First-principles data

orthorhombic LaTaON2 in Fmmm by r²SCAN with spin–orbit coupling (remark: The undoped crystal's own electrons and holes change the coefficient by 10 μV/K or more up to 10¹⁹ per cm³ at 900 K, and the second set's often at heavier doping and lower temperature too. Those values hang on the gap, and on giving electrons and holes the same relaxation time. r2SCAN usually makes a gap too narrow. HSE06 gives these bands a gap of 1.60 eV) => undoped conductivity over relaxation time (a, 600 K) 0.00043 ×10¹⁸ per Ω m s, undoped conductivity over relaxation time (a, 900 K) 0.019 ×10¹⁸ per Ω m s, undoped conductivity over relaxation time (b, 600 K) 0.00096 ×10¹⁸ per Ω m s, undoped conductivity over relaxation time (b, 900 K) 0.046 ×10¹⁸ per Ω m s, undoped conductivity over relaxation time (c, 600 K) 0.0016 ×10¹⁸ per Ω m s, undoped conductivity over relaxation time (c, 900 K) 0.072 ×10¹⁸ per Ω m s
Ba2Ni2Sn2N in C2/m by r²SCAN => plasma frequency 3.07 eV, rms Fermi velocity 4.53 ×10⁵ m/s, resistivity times mean free path 24.6 ×10⁻¹⁶ Ω m², lowest plasma frequency 1.78 eV, highest plasma frequency 3.74 eV, resistivity times mean free path along best axis 17.5 ×10⁻¹⁶ Ω m²
orthorhombic CaIrAs in Cmcm by r²SCAN => elastic constant (C11) 213 GPa, elastic constant (C12) 87.6 GPa, elastic constant (C13) 79.2 GPa, elastic constant (C22) 140 GPa, elastic constant (C23) 40.1 GPa, elastic constant (C33) 264 GPa
TiCo2Rh in P4/mmm by DFT-LDA => formation energy -0.4 eV per atom
La3MgAlS7 in P63, V on Mg's site by r²SCAN with HSE06 band edges (remark: further charges may be stable) => zero phonon line (electron capture at charge +1) 2.03 eV, relaxation energy (electron capture at charge +1) 0.41 eV, mean phonon energy (electron capture at charge +1) 32 meV, lower bound on the Huang Rhys factor (electron capture at charge +1) 12.7, classical barrier to nonradiative capture (electron capture at charge +1) 1.61 eV, emission peak if radiative (electron capture at charge +1) 1.62 eV
YAl2Ge2 in P-3m1 by r²SCAN => volume 21 Å³ per atom [measured: volume 20.52 Å³/atom (diffraction)]
rhombohedral CeThO4(0001) surface in R-3m by r²SCAN => surface energy 0.9 J/m²
TiNi2Al5, (100) film, about 8 Å thick (on the ordered crystal's own axes), with Si for the outermost Al by HSE (remark: doubtful) => work function 4.9 eV
orthorhombic NiAuSn2(100) surface in Pmmn, 3.8 Å thick by GGA-PBEsol => surface energy 0.8 J/m²
Nb4Fe4CoSb4 in P-43m, double counting: fixed, bands: r2scan, kelvin: 600 by r²SCAN+DMFT at 600 K with a fixed double counting, paramagnetic => paramagnet's gap by DMFT 0.0 eV, paramagnet's largest lasting local moment along one axis by DMFT 0.83 μB, largest instantaneous local moment along one axis by DMFT 1.69 μB
In2Po5, Zn substituting for In in a sheet, 1 in 10 by GGA-PBEsol (remark: doubtful) => net spin moment of the cell 0.346 μB, largest spin moment on one atom 0.037 μB
rhombohedral RbIn2AcI6 in R3 by r²SCAN+rVV10 => formation energy -1.2 eV per atom
cubic Ta6PdPt in Pm-3 by PBEsol+DMFT => largest lasting moment of a d shell in the paramagnet 0.003 μB, largest instantaneous moment of a d shell 0.888 μB, mass enhancement of the quasiparticles 1.004
orthorhombic RbCuZrSe2S in Cmcm by r²SCAN shifted to the HSE06 gap => refractive index at 589 nm (along a) 3.47, refractive index at 589 nm (along b) 2.64, refractive index at 589 nm (along c) 3.55
tetragonal La2CuZn in P4/mmm by r²SCAN => permittivity at 633 nm (ε1) -2.5, permittivity at 633 nm (ε2) 20
triclinic TiSn4O10(-112) surface in P-1 by r²SCAN+rVV10 => surface energy 1.4 J/m²
monoclinic ScMo2O6 in P2_1 by r²SCAN+U => formation energy -2.5 eV per atom
orthorhombic CuInHfS3(010) surface in Cmcm, a different cut by r²SCAN+rVV10 => surface energy 0.3 J/m²
Na2MgO2 in P21/c by r²SCAN => electron mass (normal to the bc plane) 0.39 m_e, electron mass (along c) 0.40 m_e, electron mass (along b) 0.40 m_e
monoclinic MoOF4 in P2_1/c by r²SCAN+rVV10 => energy above hull 0.0 meV/atom, cohesive energy 4.70 eV/atom, density 3.71 g/cm³
La2Nb2O5S2 in I4/mmm by r²SCAN => nearest neighbours (Nb–O) 1.89 Å, nearest neighbours (La–O) 2.58 Å, nearest neighbours (Nb–S) 2.72 Å
monoclinic K2CdSbH in P2_1/m by DFT-LDA => volume 26 Å³ per atom
SrIn4Ga in Cmcm by r²SCAN => reflectance (450 nm) 74 %, reflectance (550 nm) 73 %, reflectance (633 nm) 73 %, reflectance (650 nm) 74 %
purple plague (AuAl2) in Fm-3m, (311) surface, 9.1 Å thick by HSE => work function 4.7 eV
tetragonal TiPd5Sb in P4/mmm by r²SCAN => permittivity at 633 nm (ε1) -0.73, permittivity at 633 nm (ε2) 44
tetragonal Pd5Cu4Au4 in I4/m by r²SCAN => permittivity at 633 nm (ε1) -9.3, permittivity at 633 nm (ε2) 17
Pt(001)–In2O3(11−20) (corundum type) interface by r²SCAN+rVV10 => spacing 1.34 Å
triclinic C16H13Br4N in P-1 by r²SCAN+rVV10 => electron mass (at 7° from [1−10]) 3.2 m_e, electron mass (at 16° from the normal to the ab plane) 17 m_e, electron mass (at 16° from [110]) 19 m_e
monoclinic RbK3Au2Bi2 in Pm by r²SCAN+rVV10 shifted to the HSE06 gap => theoretical onset above band gap 0.38 eV, onset of direct absorption at 10 per μm 2.12 eV, direct absorption at 589 nm 8.3 per μm, efficiency of an ideal solar cell 0.5 μm thick by direct absorption 22.0 %
orthorhombic Mg2Ni4Ga3 in Cmce by r²SCAN => states at the Fermi level per eV per atom of its element (Ni 3d) 0.50, states at the Fermi level per eV per atom of its element (Ga 4s) 0.061, states at the Fermi level per eV per atom of its element (Ga 4p) 0.39
monoclinic TaS3 in P2_1/m, temperature: 300 K by r²SCAN+rVV10 (remark: metallic, and in good metals electrons carry most of the heat; the lattice part leaves out scattering by electrons, so may be too high) => lattice thermal conductivity 7.2 W/(m K), isotopically pure lattice thermal conductivity 7.3 W/(m K), lattice thermal conductivity in 100 nm grains 4.5 W/(m K), lattice thermal diffusivity 3.7 mm²/s, isochoric heat capacity 1.93 MJ/(m³ K), heat capacity weighted anharmonic linewidth percent of frequency 0.92
monoclinic BaPaBeAs3 in P2_1/m by r²SCAN+rVV10 => mean Bader basin volume (Ba) 27.9 Å³, mean Bader basin volume (Pa) 21.1 Å³, mean Bader basin volume (Be) 3.1 Å³, mean Bader basin volume (As) 35.6 Å³